* Y₂BiO₂(101) on top of Dy₂O₃(110): r²SCAN+rVV10 (remark: this method failed a lab check: work of separation) ideal work of separation 1.79 J m-2
* Ge₁₃Te₁₈Se₆₉ glass: r²SCAN with HSE06's shift (remark: a learned potential made the glass) index of refraction at 1550 nm 2.957
* monazite-type CaSO4 (P21/c): HSE06 calculated Eg 8.21 eV
* V5Ni (Cmmm): SevenNet-l3i5 (machine-learned potential) incompressibility 189 GPa
* LuAlO₃ (#63): r2SCAN lutetium 5d occupation number per atom 1.1, Lu 5d-band center vs. VBM (occupied states) -3.07 eV, lutetium 4f occupation number per atom 14, Lu 4f-band center vs. VBM (occupied states) -2.04 eV, aluminum 3p occupation number per atom 0.7, Al 3p-band center vs. VBM (occupied states) -3.70 eV
* Rb2KPbF8 (P2/m): r²SCAN shifted to the HSE06 gap n(0) 1.45, ε_inf 2.12, index of refraction at 589 nm 1.47, long-wavelength birefringence 0.111, birefringence value (Δn) at λ = 589 nm 0.130, Abbe no. 38
* Co₂MnSi(111) on top of La₂O₂S(0001): r²SCAN+rVV10 (remark: this method failed a lab check: work of separation) ideal work of separation 2.27 J m-2
* Ca₄RhAu (#123): r2SCAN ε1 at 633 nm -11, imaginary part of the relative permittivity at 633 nm 15
* MnBiO₄ (#141), spins 90° spiral: HSE06 maximum site-projected spin moment 1.812 Bohr magnetons, E − E(FM start) 1.470 meV per Mn atom
* Cs₂TiSe₃ (#63): r²SCAN+rVV10 average electron effective mass 0.99 m_e
* Rb₂Tl₂PdO₆ (#12), at 300 K: r2SCAN ω at 50% κph accumulation 43 cm-1, ω at 90% κph accumulation 136 cm-1
* BiOS (#3): r²SCAN+rVV10 calculated smallest direct gap 1.09 eV
* Co₂NiIr₂Al₅ (#2), P-1 order: PBEsol cell volume per atom 12.3 Å^3/atom
* Ti₂TaB₄ (110) surface (#44): r2SCAN specific surface energy 3.35 J m-2
* AlGeO3 (P-31m): G0W0 with the Bethe-Salpeter equation (from r²SCAN) calculated G0W0+BSE optical gap 5.77 eV, G0W0-BSE energy of the first direct exciton 5.77 eV, calculated Eb of the optical-gap exciton 0.47 eV
* Cs2TcI2Br4 (I4/mmm): r²SCAN+rVV10 E_hull 7 meV per atom, cohesive energy 3.13 eV per atom, D_calc 4.80 g cm⁻³, formation energy E_f calculated with spin–orbit coupling (SOC) -1.232 eV per atom
* Mn2Pd3 (I4/mmm), (105) surface: RPBE (remark: on (105), next to Mn and Pd) DFT-RPBE O₂ dissociation barrier relative to the adsorbed molecule 0.159 eV, RPBE dissociative adsorption energy of O₂ (adjacent fragments) -2.54 eV, ETS for O₂ dissociation in RPBE -1.23 eV
* TlPdPaS₃ (#63): r²SCAN+rVV10 electron effective mass along a 3.0 m_e, electron effective mass along b 9.4 m_e, electron effective mass me* along the c direction 46 m_e
* RbCaF3 (P4/mbm): GW (G0W0@PBEsol) calculated Eg^dir 10.02 eV [expt.: RbCaF3 (Pm-3m): band gap 10.9 eV]
* C15 TiFe₂: r2SCAN d ln M/d ln V 1.19, inverse volume compressibility 145 GPa [expt.: TiFe2 (P63/mmc): bulk modulus 193 GPa (powder, energy-dispersive XRD in diamond anvil cell)]
* Sc₃AlSi₂ (#71): r2SCAN stiffness coefficient c11 174 GPa, stiffness coefficient c12 69.5 GPa, stiffness coefficient c13 30.0 GPa, stiffness coefficient c22 186 GPa, stiffness coefficient c23 46.4 GPa, stiffness coefficient c33 223 GPa
* Ce2Ac3UN6 (C2/m): r2SCAN formation energy from the elements -1.50 eV per atom
* BaCa₂As₂O₈ (#148), neutral vacancy on the As sublattice, 26-atom cell: SCAN+rVV10 (remark: doubtful: the cell, or its vacuum, may be too small for this result) maximum site-projected spin moment 0.565 Bohr magnetons
* CsRbAgBi (P21/m): HSE06 calculated smallest direct gap 1.44 eV, calculated Eg (with SOC) 1.12 eV, calculated min. direct gap (incl. SOC) 1.33 eV